Within PET-MAD-S 1.6 (machine-learned potential), TaTiSi2 (tantalum titanium silicide) (Pmn2_1) is found to have a volume of 14.8 Å³/atom.

Ni13Al2 (P-1) was studied in r²SCAN, where its energy of formation equals -0.18 eV/atom.

SrLuAuSe3 (strontium lutetium gold selenide) (P2_1/m) was studied in r2SCAN+rVV10, where its nearest neighbours (Au–Se) equals 2.64 Å, its nearest neighbours (Lu–Se) equals 2.81 Å and its nearest neighbours (Sr–Se) equals 3.08 Å.

Within r²SCAN, NdMgNi4H7 (F-43m) is found to have a states at the Fermi level of 0.35 per eV per atom.

AgAl6 intermetallic (R-3m) was studied in r²SCAN, where its colour CIELAB (L*) equals 95, its colour CIELAB (a*) equals -1, its colour CIELAB (b*) equals 0.00 and its colour CIELAB (C*) equals 1.

Mn2Ni3Si (manganese nickel silicide) (P6_3/mmc) was studied in r²SCAN, where its permittivity at 633 nm (ε1) equals -7.0 and its permittivity at 633 nm (ε2) equals 21.

SiTeO4 (P2_1/m) was studied in r2SCAN, of the electrons alone, at long wavelengths, where its birefringence equals 0.245 and its refractive index equals 1.867.

Within r²SCAN, scandium monogermanide (ScGe) (Cmcm) is found to have a permittivity at 633 nm (ε1) of 5.9 and a permittivity at 633 nm (ε2) of 13.

Within r²SCAN, the W(I) alloy at 700 K is found to have a free energy of segregation to grain boundaries of -2.360 eV, a segregation energy at the deepest site of -3.271 eV and a volume added per dissolved atom of 4.646 Å³.

The (10-10) surface plane of beta-berlinite (aluminum phosphate) (top layer a half layer of AlP, then 2 O, from the bulk band edges) was studied in HSE06, where its surface ionization energy equals 9.13 eV.

Within r2SCAN+rVV10, Ta3SeBr4Cl3 (P3m1) is found to have a field gradient Vzz (Ta) of -17.8 ×10²¹ V/m², a field gradient's asymmetry (Ta) of 0.15, a quadrupole coupling size (Ta) of 1363 MHz, a highest NQR line (Ta) of 291 MHz, a field gradient Vzz (Se) of 0.62 ×10²¹ V/m² and a field gradient's asymmetry (Se) of 0.00.

CoIr3 (P4/mmm) was studied in r²SCAN, where its density equals 19.65 g/cm³, its cohesive energy equals 6.49 eV/atom and its states at Fermi level equals 0.84 per eV per atom.

Within r2SCAN+U, NiAl2GeO6 (R3) is found to have a bulk modulus of 239 GPa.

SrCa2V2O8 (strontium calcium vanadium oxide) (R-3) was studied in r²SCAN, where its elastic constant (C15) equals -3.2 GPa.

The (110) surface plane of Cu2Al2SeS3 (C2) (top layer S, then Al, from the bulk band edges) was studied in r²SCAN, where its surface electron affinity equals 3.45 eV.

Within r2SCAN+rVV10, the (100) surface plane of AgCu2Al intermetallic (Pmmn) (6.4 Å film) (remark: doubtful) is found to have a density of states within about 0.2 eV of the Fermi level of 0.421 states/eV per atom.

Ag5SbS4 (C2/m) was studied in SOGGA, where its volume equals 18.9 Å³/atom. Measurements on Ag5SbS4 (Cmc21) find a volume of 21.06 Å³/atom (diffraction).

Within r²SCAN, PaSi2 (protactinium silicide) (P6/mmm) is found to have a field gradient Vzz (Si) of -2.25 ×10²¹ V/m² and a field gradient's asymmetry (Si) of 0.00.

Within r²SCAN, Ba2Pd4Ge3Sb (P-4m2) is found to have a unscreened plasma energy of free electrons of 3.89 eV, a least unscreened plasma energy over polarisations of 2.33 eV, a lowest plasmon of 12.13 eV, a plasmonic quality −ε1/ε2 at 633 nm of 0.62, a sunlight absorbed by an opaque piece of 40 % and a daylight through a 10 nm film of 41 %.

Within r²SCAN, the (20-1) surface of CaCrOTe2 (C2/m) (ending in half a plane of Te over half a plane of Cr, half a plane of Te and Te) is found to have a moment within spheres of topmost atoms (Cr) of 1.91 μB.

Mn2PtS6 (manganese platinum sulfide) (C2/m) was studied in HSE06, where its electronic permittivity equals 12.5, its refractive index equals 3.53, its birefringence equals 1.627, its reflectance below the gap equals 0.312 and its electronic polarisability equals 32.5 Å³ per formula unit.

Within r2SCAN with HSE06 band edges, C on N's site in Sr2CrN3 (P-1) (site 2i at 0.31 0.92 0.49) is found to have a unpaired electrons (charge +1) of 0.00, a unpaired electrons (charge 0) of 1 and a unpaired electrons (charge -1) of 0.00.

Within PET-OMat-S (machine-learned potential), B20 RuGe (-1% uniaxial strain along [001]) is found to have a lowest optical phonon at the zone centre (negative if imaginary) of 103.4 cm⁻¹.

Zr2NiN (zirconium nickel nitride) (Cmcm) was studied in r²SCAN, where its interband ε2 (0.5 eV) equals 36, its interband ε2 (0.75 eV) equals 37, its interband ε2 (1 eV) equals 26, its interband ε2 (1.25 eV) equals 25, its interband ε2 (1.5 eV) equals 19 and its interband ε2 (2 eV) equals 15.